| Compound | Space group | Case | Functional | Remark | Result | measured |
|---|---|---|---|---|---|---|
| TiP2Se6 | R3 | - | r2SCAN+rVV10 | - | computed E_gap 1.3 eV | - |
| HfIrAl | Cmcm | - | r²SCAN | - | density of states at the Fermi energy 0.42 per eV per atom | - |
| Li6Nb2O7 | P-1 | - | r2SCAN + spin-orbit coupling | The undoped crystal's own electrons and holes change the coefficient by 10 μV/K or more up to 10¹⁹ per cm³ at 600 K and up to 10²⁰ at 900 K, and the second set's often at heavier doping and lower temperature too. Those values hang on the gap, and on giving electrons and holes the same relaxation time. r2SCAN usually makes a gap too narrow. HSE06 gives these bands a gap of 1.28 eV | intrinsic conductivity per unit relaxation time (σ/τ) along the best-conducting principal axis at room temperature 0.0018 ×10¹⁸ per Ω m s; intrinsic conductivity per unit relaxation time (σ/τ) along the best-conducting principal axis at T = 600 K 0.30 ×10¹⁸ per Ω m s; intrinsic conductivity per unit relaxation time (σ/τ) along the best-conducting principal axis at T = 900 K 2.1 ×10¹⁸ per Ω m s; second-largest eigenvalue of the σ/τ tensor at zero doping and 300 K 0.00063 ×10¹⁸ per Ω m s; second-largest eigenvalue of the σ/τ tensor at zero doping and 600 K 0.10 ×10¹⁸ per Ω m s; second-largest eigenvalue of the σ/τ tensor at zero doping and 900 K 0.64 ×10¹⁸ per Ω m s | - |
| Cr3TeI6Cl | P3m1 | - | r2SCAN+U+rVV10 | - | DOS effective mass md* of the conduction band 4.4 m0; conduction band effective density of states Nc at room temperature 2.3e+20 per cm³; E(next same-spin CB) − E(lowest CB) 0.18 eV; hole mass 1.6 m0; effective hole mass for density of states calculations 5.5 m0; effective density of states in the valence band at room temperature 3.3e+20 per cm³ | - |
| amorphous Hf0.58Y0.33Si0.09O1.289N0.364 | - | - | r2SCAN+rVV10 | a learned potential made the glass | isochoric specific heat capacity from harmonic phonons at 500 K 0.365 kJ/(kg K); isochoric specific heat capacity from harmonic phonons at 600 K 0.377 kJ/(kg K) | - |
| NbVMo6 | Amm2 | - | r²SCAN | - | EFG tensor eigenvalue Vzz for Nb -0.60 ×10²¹ V/m²; quadrupole asymmetry parameter for niobium 0.46; abs(CQ) for Nb 4.67 MHz; highest Nb NQR frequency 0.765 MHz; EFG tensor eigenvalue Vzz for V 0.27 ×10²¹ V/m²; quadrupole asymmetry parameter for vanadium 0.38 | - |
| ZrN (zirconium nitride) | R-3m | dilute Cu impurity | r²SCAN | - | volume change per Cu solute atom -1.1 Å3; excess of the dissolution enthalpy at saturation over its element-referenced value 0.00 eV | - |
| Na2CaPaS4 | P2/m | - | r²SCAN | - | DOS effective mass md* of the conduction band 4.0 m0; conduction band effective density of states Nc at room temperature 2e+20 per cm³; E(next same-spin CB) − E(lowest CB) 0.15 eV; effective hole mass for density of states calculations 25 m0; effective density of states in the valence band at room temperature 3.1e+21 per cm³; energy separation to the next valence band of the same spin 2.05 eV | - |
| VBO3 (vanadium borate) | P21/m | - | r2SCAN + spin-orbit coupling | - | MAE density 0.061 MJ/m³; MAE 0.018 meV per magnetic atom; μ₀M_spin 0.49 T | VBO3 (R-3c): net moment 0.362 μB/atom (from static magnetisation) |
| amorphous Zr2Al2O7 | - | C on O's site, mean over sites | r²SCAN | the same calculation in HSE06 failed its lab check; a learned potential made the glass | (2+/+) level relative to the valence band maximum 2.00 eV; (+/0) level relative to the valence band maximum 2.31 eV; (0/-) level relative to the valence band maximum 2.62 eV; (-/2-) level relative to the valence band maximum 2.70 eV; (2+/0) level relative to the valence band maximum 2.16 eV; (+/-) level relative to the valence band maximum 2.47 eV | - |
| La3Rh7P2 | Cmmm | - | r²SCAN | - | worst-axis ρ0λ 27.1 ×10⁻¹⁶ Ω m² | - |
| Tl2VF6 | C2/m | - | HSE | - | size of the largest magnetic moment inside any vanadium atomic sphere 0.78 μ_B | - |
| NiSn2Sb | I-42d | - | r2SCAN+rVV10 | - | crystallographic density Dx 7.31 g/cc; energy above the lowest-energy combination of other phases 210 meV/atom; cohesive energy per atom 3.59 eV per atom; total DOS at the Fermi energy 0.38 per eV per atom | - |
| PrSbO4 | P21/c | at 300 K | r²SCAN | - | size of cubic forces relative to harmonic forces in per cent for classical thermal motion 14; four-phonon scattering as a percentage of all scattering of heat-carrying phonons 12; percentage of κ_lat carried by phonon coherences 11 | - |
| MgBr2 (magnesium bromide) | R-3m | - | r2SCAN+rVV10 | - | crystallographic density Dx 3.84 g/cc; energy above the lowest-energy combination of other phases -928 meV/atom; cohesive energy per atom 3.30 eV per atom | MgBr2 (P-3m1): cohesive energy 3.222 eV per atom; MgBr2 (trigonal, P-3m1): density 3.72 g/cm³ |
| KC6HO4Cl2·2H2O | P21/c | (100) surface plane, outermost layer half a layer of H, subsurface O, from the bulk band edges | r2SCAN+rVV10 | - | valence band maximum below the vacuum level 6.0 eV | - |
| La3Mg2Ga9 | Immm | - | r2SCAN, with independent particles | - | film extinction coefficient at 248 nm 2.70; Re(ñ) of the film at 248 nm 1.24 | - |
| MgZrN2 | R-3m | - | r²SCAN | - | mean atomic volume 11 Å^3/atom | - |
| WAlB | Cmcm | - | r²SCAN | - | volume-specific absorption cross-section σ_abs/V of a small sphere in H₂O (400–700 nm) 7.2 μm²/μm³; volume-specific absorption cross-section σ_abs/V of a small sphere in H₂O (700–1350 nm) 6.6 μm²/μm³ | - |
| KCoF3 | P4/mmm | -0.75% uniaxial strain along [001] | GGA-PBEsol | - | magnetic moment per atom 0.0 μB per atom | - |
| CaScPt2 | P4/mmm | - | PBEsol + spin-orbit coupling | - | plasma frequency 6.0 eV; square root of the mean-square Fermi velocity 0.72 ×10⁶ m/s; Allen–Dynes logarithmically averaged phonon energy 9.5 meV; Allen–Dynes root-mean-square phonon frequency ω2 15 meV; electron-phonon coupling constant λ times mean square phonon energy 59 meV²; energy below which phonons contribute 50% of the EPC constant λ 8.4 meV | - |
| Pd5Si | R32 | - | PET-OMat-S (machine-learned potential) | - | minimum optical phonon frequency ω_min at the Γ point (imaginary modes negative) -50.08 cm^-1 | - |
| Fe3Ir4Ga | P4/mmm | - | HSE | without LO-TO splitting | highest Γ-point phonon frequency 304 cm^-1 | - |
| VCo2Pb | I4/mmm | fixed VCo2Ge cell | DFT-LDA | - | magnetic moment per atom 0.3 μB per atom | - |
| Ca2ScNi3As4 | P-4m2 | - | r²SCAN | - | real relative permittivity (n² − k²) at 633 nm 4.7; imaginary permittivity ε″ at 633 nm 11 | - |
| amorphous (ZrO2)0.625(Bi2O3)0.25(TiO2)0.125 | - | - | r2SCAN+rVV10 | a learned potential made the glass | isochoric specific heat capacity from harmonic phonons at 500 K 0.391 kJ/(kg K); isochoric specific heat capacity from harmonic phonons at 600 K 0.402 kJ/(kg K) | - |
| ErPO4 | I41/amd | O vacancy | HSE | further charges may be stable; 4f levels left out | (2+/0) level relative to the valence band maximum 2.93 eV; (2+/0) level's depth below the conduction band minimum 5.15 eV; (0/2-) level relative to the valence band maximum 6.91 eV; (0/2-) level's depth below the conduction band minimum 1.18 eV | - |
| Cu2TiSe3 | C2/m | Mg at the Cu position, Wyckoff position 4i (0.04, 0, 0.16), at the chemical potential limit that most favours the defect | r2SCAN with HSE06 band edges | further charges may be stable | defect formation energy with EF halfway between the VBM and CBM 0.93 eV | - |
| Mn4ZnC2As | P-6m2 | - | r²SCAN | - | worst-axis ρ0λ 188 ×10⁻¹⁶ Ω m² | - |
| Gd2O2(CO3) (gadolinium oxycarbonate) | Cmcm | - | r²SCAN | - | n(O 2p) per atom summed over filled states 4.8; normalized first moment of the occupied O 2p projected density of states about the VBM -2.51 eV | - |
| Cs4NaAu3 | Pmm2 | - | r²SCAN | - | mean net atomic charge of Cs from Bader analysis 0.65 e; mean net atomic charge of Na from Bader analysis 0.18 e; mean net atomic charge of Au from Bader analysis -0.92 e | - |
| cubic tantalum nitride (100)/hexagonal tungsten disulfide (0001) | - | - | r2SCAN+rVV10 with HSE06 band edges | this method failed a lab check: a barrier's change between two metals on one substrate | Ec − EF at the interface 0.380 eV; EF − Ev at the interface 1.12 eV | - |